DFT results

DFT (r2SCAN) predicts that CoRh$_{5}$Ir$_{2}$ (#139) has a hull distance of 38 meV per atom, a cohesive energy of 5.76 eV/atom, a D(E$_{F}$) of 1.01 per eV per atom, a bare electronic specific heat coefficient γ of 19.04 mJ/(mol K²), a density ρ of 14.63 g/cm^3 and an E$_{form}$ (SOC) of 0.006 eV/atom.

DFT (r2SCAN) gives Cs3AgF7 (P4/mbm) a hull distance of 0.0 meV per atom, a cohesive energy of 3.19 eV/atom, a D(E$_{F}$) of 0.49 per eV per atom, a bare electronic specific heat coefficient γ of 12.8 mJ/(mol K²) and a density ρ of 4.69 g/cm^3.

r2SCAN, harmonic, at constant volume predicts that pyrochlore Y2Ge2O7 (Fd-3m) has a harmonic phonon specific heat C$_{ph}$ at 298 K using the r2SCAN functional of 202 J/(mol K).

a learned potential, harmonic, on a structure that the potential relaxed and DFT didn't predicts that Ba3Nb32VO56 (Pm) (element: V) has an edge ratio ν$_{high}$/ν$_{low}$ of the lowest-lying vibrational band gap predicted by an ML potential (1 for a gapless spectrum) of 1, a vibrational zero-point energy calculated with a machine learning force field of 67.6 meV per atom, a MLIP vibrational entropy S$_{vib}$ at 298 K of 1619 J/(mol K), an average vibrational frequency of V from a machine-learning potential of 248 cm⁻¹ and a √⟨u²⟩ per Cartesian direction for V at T = 298 K (machine-learned force field) of 0.070 angstrom.

r2SCAN+rVV10 gives Hg$_{3}$BeTe$_{4}$ (#215) a V(300 K) of 31.43 Å^3/atom, a crystal density (300 K) of 7.40 g/cm^3, a bulk modulus without zero-point or thermal effects of 47 GPa, an inverse compressibility at 0 K of 46 GPa, an inverse compressibility at 300 K of 46 GPa and a C$_{p}$(300 K) of 191.2 J/(mol K).

PBEsol+DMFT predicts that Ti$_{2}$NbMoSe$_{8}$ (#8) (+1% biaxial strain in the (100) plane) has a γ$_{el}$ of 36.04 mJ/(mol K²).

DFT (r2SCAN) predicts that Sc2NiZnC (P4/mmm) has a hull distance of 110 meV per atom, a cohesive energy of 4.79 eV/atom, a D(E$_{F}$) of 0.57 per eV per atom, a bare electronic specific heat coefficient γ of 6.75 mJ/(mol K²) and a density ρ of 4.97 g/cm^3.

r2SCAN+rVV10 predicts that C$_{3}$H$_{3}$N$_{3}$O$_{2}$ (#14) has a S$_{vib}$ at 50 K of 15 J/(mol K), a S$_{vib}$ at 100 K of 44 J/(mol K), a S$_{vib}$ at 200 K of 90 J/(mol K), a S$_{vib}$ at 298 K of 128 J/(mol K), a S$_{vib}$ at 600 K of 228 J/(mol K) and a S$_{vib}$ at 1000 K of 331 J/(mol K).

DFT (r2SCAN) predicts that Sr$_{2}$MgPt$_{3}$Sb$_{4}$ (#115) has a hull distance of 73 meV per atom, a cohesive energy of 4.10 eV/atom, a D(E$_{F}$) of 0.26 per eV per atom, a bare electronic specific heat coefficient γ of 6.1 mJ/(mol K²), a density ρ of 8.77 g/cm^3 and an E$_{form}$ (SOC) of -0.826 eV/atom.

DFT (r2SCAN) gives Ca$_{2}$AuZnN (#11) a hull distance of 53 meV per atom, a cohesive energy of 3.52 eV/atom, a D(E$_{F}$) of 0.35 per eV per atom, a bare electronic specific heat coefficient γ of 4.10 mJ/(mol K²), a density ρ of 6.16 g/cm^3 and an E$_{form}$ (SOC) of -0.750 eV/atom.

DFT (r2SCAN) predicts that Cd4Al6O12Te (I-43m) has a Cv (T = 50 K) of 90 J/(mol K), a Cv (T = 100 K) of 191 J/(mol K), a Cv (T = 200 K) of 324 J/(mol K), a Cv (T = 298 K) of 409 J/(mol K), a Cv (T = 600 K) of 518 J/(mol K) and a Cv (T = 1000 K) of 552 J/(mol K).

DFT (r2SCAN) gives MoMnCo$_{4}$ (#216) a hull distance of 130 meV per atom, a cohesive energy of 4.57 eV/atom, a D(E$_{F}$) of 0.92 per eV per atom, a bare electronic specific heat coefficient γ of 13.02 mJ/(mol K²) and a density ρ of 8.88 g/cm^3.

DFT (r2SCAN) gives elemental magnesium (Mg) (#139) a hull distance of 27 meV per atom, a cohesive energy of 1.68 eV/atom, a D(E$_{F}$) of 0.39 per eV per atom, a bare electronic specific heat coefficient γ of 0.91 mJ/(mol K²) and a density ρ of 1.79 g/cm^3. Measurements on Mg (P63/mmc) find a cohesive energy of 35 kcal/mol (298 K), a Sommerfeld coefficient of 1.3 mJ/(mol K²) (from the heat capacity) and a density of 1.738 g/cm³ (near STP).

DFT (r2SCAN) predicts that MgGa$_{2}$SiN$_{4}$ (#121) has a lowest zone-centre optic mode frequency (negative when imaginary) of 213.0 cm⁻¹, an α$_{V}$/3 (300 K) of 3.408 ppm/°C, a macroscopic Grüneisen parameter at 300 K of 0.809, a constant-pressure heat capacity at 300 K of 130.40 J/(mol K) and an entropy at 298.15 K of 106.48 J/(mol K).

PBEsol+DMFT gives Ti$_{3}$NiN (#63) a γ$_{el}$ of 8.420 mJ/(mol K²).

r2SCAN+U gives MgFeCrO$_{4}$ (#74) a S$_{vib}$ at 50 K of 2.8 J/(mol K), a S$_{vib}$ at 100 K of 16.1 J/(mol K), a S$_{vib}$ at 200 K of 60.9 J/(mol K), a S$_{vib}$ at 298 K of 105.7 J/(mol K), a S$_{vib}$ at 600 K of 208.6 J/(mol K) and a S$_{vib}$ at 1000 K of 293.3 J/(mol K).